DFT results

tetragonal K1 Mg1 Na1 Te2 (I-4m2, #119) / r²SCAN+rVV10 shifted to the HSE06 gap / calculated onset above band gap 0.23 eV / onset of direct absorption at 10 per μm 3.64 eV / direct absorption at 589 nm 0.00 per μm / efficiency of an ideal solar cell 0.5 μm thick by direct absorption 7.1 %
cubic Ag1 Cl6 Fr2 Mo1 (Fm-3m, #225), lattice fixed to that of Fr2MoAgBr6 / PBEsol+SOC / net magnetic moment 0.3 μB per atom
hexagonal Po1 Sc1 (P63/mmc, #194) / DFT-r2SCAN (remark: doubtful) / mean Fermi velocity 2.310 10⁵ m/s
film of MgTe2O5(001) on SrO2(001) / r²SCAN+rVV10 / work of separation 0.23 J/m² / shortest distance across 2.51 Å / interface dipole 0.02 eV
trigonal Bi2 Cl3 I6 Rb3 (01-12) (P-3m1, #164) / r²SCAN+rVV10 (remark: perhaps lowered by a distortion) / surface energy 0.1 J/m²
trigonal Mo1 O6 Rh1 Y1 (P-31c, #163) / DFT-r2SCAN / volume 12 Å³ per atom
KTa(PO4)2 (C2/m) / DFT-r2SCAN / calculated band gap 3.9 eV
TbAuSn (P63mc), holes / r²SCAN + SOC (remark: The undoped crystal's own electrons and holes change the coefficient by 10 μV/K or more up to 10²⁰ per cm³ at 300 K, up to 10²⁰ at 600 K and up to 10²⁰ at 900 K, and the second set's often at heavier doping and lower temperature too. Those values, of which some even have their sign reversed, hang on the overlap, and on giving electrons and holes the same relaxation time. r2SCAN can close a real gap. In the DFT code and without spin-orbit coupling, HSE06 gives these bands no gap) / Seebeck coefficient at 600 K (doping 1e+18 per cm³) -21 μV/K / Seebeck coefficient at 600 K (doping 1e+19 per cm³) -20 μV/K / Seebeck coefficient at 600 K (doping 1e+20 per cm³) -13 μV/K / Seebeck coefficient at 600 K (doping 1e+21 per cm³) 10 μV/K
orthorhombic As4 K7 Ta1 (Pmn21, #31) / r²SCAN+rVV10 and r²SCAN (remark: signs depend on the cell's orientation) / piezoelectric stress coefficient (e15) -0.06 C/m² / piezoelectric stress coefficient (e24) 0.09 C/m² / piezoelectric stress coefficient (e31) -0.03 C/m² / piezoelectric stress coefficient (e32) 0.14 C/m² / piezoelectric stress coefficient (e33) -0.30 C/m²
Hg2CdTeSe2 (Cmc21), electrons / r²SCAN + SOC (remark: The undoped crystal's own electrons and holes change the coefficient by 10 μV/K or more up to 10¹⁸ per cm³ at 300 K, up to 10¹⁸ at 600 K and up to 10¹⁹ at 900 K, and the second set's often at heavier doping and lower temperature too. Those values hang on the gap, and on giving electrons and holes the same relaxation time. r2SCAN usually makes a gap too narrow. HSE06 gives these bands a gap of 0.29 eV) / Seebeck coefficient at 600 K (doping 1e+18 per cm³) -88 μV/K / Seebeck coefficient at 600 K (doping 1e+19 per cm³) -78 μV/K
triclinic Ag3 Cs1 F6 (P1, #1) / DFT-r2SCAN / energy above hull 40 meV/atom / cohesive energy 3.09 eV/atom / density 5.58 g/cm³
In2TeSe (P-6m2) / DFT-HSE06 / calculated band gap 0.7 eV
Zr3Zn2Al4 (C2/m) / DFT-r2SCAN / field gradient Vzz (Zn) 2.92 ×10²¹ V/m² / field gradient's asymmetry (Zn) 0.03 / quadrupole coupling size (Zn) 8.60 MHz / highest NQR line (Zn) 2.58 MHz
In5Br4I (C2/m), +2.4% shear strain between [001] and [010] / DFT-PBEsol / calculated smallest direct gap 0.771 eV
cubic perovskite CaZrO3 / DFT-r2SCAN / lattice constant a 4.112 Å [expt.: a = 4.02 Å (diffraction)]
monoclinic Cu2 Hg1 S1 Sn1 Te3 (Cm, #8) / r²SCAN+rVV10 / rms displacement at 298 K (Sn, a) 0.121 Å / rms displacement at 298 K (Sn, b) 0.112 Å / rms displacement at 298 K (Sn, c) 0.112 Å / rms displacement at 298 K (Te, a) 0.124 Å / rms displacement at 298 K (Te, b) 0.113 Å / rms displacement at 298 K (Te, c) 0.121 Å
tetragonal Al10 Nb1 Ru2 Ta1 Ti2 (I4/mmm, #139) / DFT-r2SCAN / volume 15 Å³ per atom
L12 FePd3 (Pm-3m), spins alternating (111) planes / DFT (LDA) / net magnetic moment 0.0 μB per atom [expt.: FePd3 (Cu3Au type, Pm-3m): saturation moment per atom = 1 μB (approximate value)]
hexagonal Te1 Zr35 (P-6m2, #187) / DFT-r2SCAN / volume 23 Å³ per atom
trigonal As1 P1 Sb2 Zr4 (P-3m1, #164) / PBEsol + SOC / plasma energy (a) 2.4 eV / plasma energy (c) 1.8 eV
cubic Ga1 Mg1 Pd2 (110) (Fm-3m, #225), 6.5-Å-thick slab / DFT (LDA) / work function 4.6 eV
film of hexagonal CdS(10-10) on Ag2GeS3(100), lattice match 2 / r²SCAN+rVV10 / work of separation 0.373 J/m² / shortest distance across 2.51 Å / interface dipole 0.114 eV
rhombohedral Al3 N1 O3 (R-3m, #166), C(O), growth conditions most conducive to defect formation / r²SCAN with HSE06 band edges (remark: further charges may be stable) / formation energy with Fermi level at valence band top (charge +3) -0.28 eV / formation energy with Fermi level at valence band top (charge +2) 0.64 eV / formation energy with Fermi level at valence band top (charge +1) 1.84 eV / formation energy with Fermi level at valence band top (charge 0) 4.21 eV / formation energy with Fermi level at valence band top (charge -1) 6.63 eV
triclinic Ag1 Cu1 Np2 O8 (P-1, #2) / DFT-r2SCAN / sizes of spin moments (with spin-orbit coupling, Ag) 0.38 μB / sizes of spin moments (with spin-orbit coupling, Cu) 0.64 μB / sizes of spin moments (with spin-orbit coupling, Np) 0.89 μB